DFT results

formula & space group & system & measured & theory & remark & result \\
\hline
Ca1 Mg1 O2 & R$\bar{3}$m & (0001) biaxial strain, ε = -1.6% & - & PBEsol & - & lowest zone-centre optic mode frequency (negative when imaginary) 216.1 cm-1; mean clamped-ion dielectric constant 3.680; orientationally averaged refractive index in the long-wavelength limit 1.918; optical anisotropy Δn (n$_{e}$ − n$_{o}$) 0.007 \\
Ba2ZnO3 & C2/c & electrons & - & r2SCAN+SOC & - & S (300 K, doping 1e+18 cm⁻³) -371 μV K⁻¹; S (300 K, doping 1e+19 cm⁻³) -184 μV K⁻¹; S (300 K, doping 1e+20 cm⁻³) -63 μV K⁻¹; S (300 K, doping 1e+21 cm⁻³) -39 μV K⁻¹ \\
ScSe2 & P-1 & sheet, 2 layers & - & rVV10 & - & conduction-band effective mass 1.01 m_e \\
Ba1 F6 Hf1 & R$\bar{3}$m & - & - & HSE06+BSE & - & ground-state direct-exciton binding energy 2.571 eV; energy of the first bright exciton 7.150 eV; refractive index at λ = 589 nm from the Bethe–Salpeter equation 1.607 \\
NiAuSn4 & P21/c & - & - & r2SCAN & - & cell volume per atom 23.2 Å³/atom \\
Fe1 Ge1 La1 N1 & P4/nmm & - & - & r2SCAN & - & main component V$_{zz}$ of the EFG tensor at La -3.41 ×10²¹ V/m²; La quadrupolar asymmetry parameter η$_{Q}$ 0.00; size of the La NMR quadrupolar coupling C$_{Q}$ 17.0 MHz; highest-frequency La NQR line 3.64 MHz; main component V$_{zz}$ of the EFG tensor at Fe -1.86 ×10²¹ V/m²; Fe quadrupolar asymmetry parameter η$_{Q}$ 0.00 \\
Al1 As2 In3 P2 & P3m1 & - & - & PBEsol & - & shear modulus (VRH average) 30.82 GPa; Hill-averaged Young's modulus 79.77 GPa; elastic stiffness constant C$_{11}$ 108.3 GPa; elastic stiffness constant C$_{12}$ 46.46 GPa; elastic stiffness constant C$_{13}$ 35.61 GPa \\
Ge1 Ni1 Pt6 & Fmmm & - & - & r2SCAN & - & formation energy from the elements -0.14 eV/atom \\
Cl3 Cs2 I1 Sn1 & I4mm & - & - & HSE06 & - & calculated minimum direct band gap 2.05 eV; calculated SOC-corrected band gap 1.87 eV; calculated min. direct gap (incl. SOC) 1.87 eV \\
H4 O2 S1 Se1 Sn2 & Pc & - & - & r2SCAN+rVV10 & - & cell volume per atom 16.1 Å³/atom \\
B2 Ba1 Ir2 & I4/mmm & free carriers (electrons) & - & r2SCAN+SOC & The undoped crystal's own electrons and holes change the coefficient by 10 μV/K or more up to 10²¹ per cm³ at 300 K, up to 10²¹ at 600 K and up to 10²¹ at 900 K, and the second set's often at heavier doping and lower temperature too. Those values, of which some even have their sign reversed, hang on the overlap, and on giving electrons and holes the same relaxation time. r2SCAN can close a real gap. HSE06 gives these bands no gap & S (600 K, doping 1e+18 cm⁻³) 10 μV K⁻¹; S (600 K, doping 1e+19 cm⁻³) 10 μV K⁻¹; S (600 K, doping 1e+20 cm⁻³) 10 μV K⁻¹; S (600 K, doping 1e+21 cm⁻³) 8 μV K⁻¹ \\
Mg2Pt3Si5 & Cmc21 & - & - & r2SCAN & - & density of states at the Fermi level 0.23 per eV per atom \\
Cd1 Te1 & P4$_{2}$/mnm & - & Cd1 Te1 (F-43m): volume 34.01 Å³/atom (diffraction) & LDA & - & cell volume per atom 34.7 Å³/atom \\
Al1 Au1 Ba1 In2 & I4mm & - & - & r2SCAN & - & main component V$_{zz}$ of the EFG tensor at Ba 7.10 ×10²¹ V/m²; Ba quadrupolar asymmetry parameter η$_{Q}$ 0.00; size of the Ba NMR quadrupolar coupling C$_{Q}$ 40.5 MHz; highest-frequency Ba NQR line 20.3 MHz; main component V$_{zz}$ of the EFG tensor at In -8.85 ×10²¹ V/m²; In quadrupolar asymmetry parameter η$_{Q}$ 0.22 \\
As1 Be2 Ge2 P3 & C2 & carbon dopant on an arsenic site, at the chemical potential limit most favorable to the defect & - & r2SCAN with HSE06 band edges & - & defect formation energy E^f for a mid-gap Fermi level 1.88 eV \\
Cu3Ag & C2/m & - & - & r2SCAN & - & electron occupation of the 3d subshell per copper atom 9.8; centre of gravity of the occupied Cu 3d states with respect to the Fermi energy -2.79 eV; electron occupation of the 4d subshell per silver atom 9.8; centre of gravity of the occupied Ag 4d states with respect to the Fermi energy -5.38 eV \\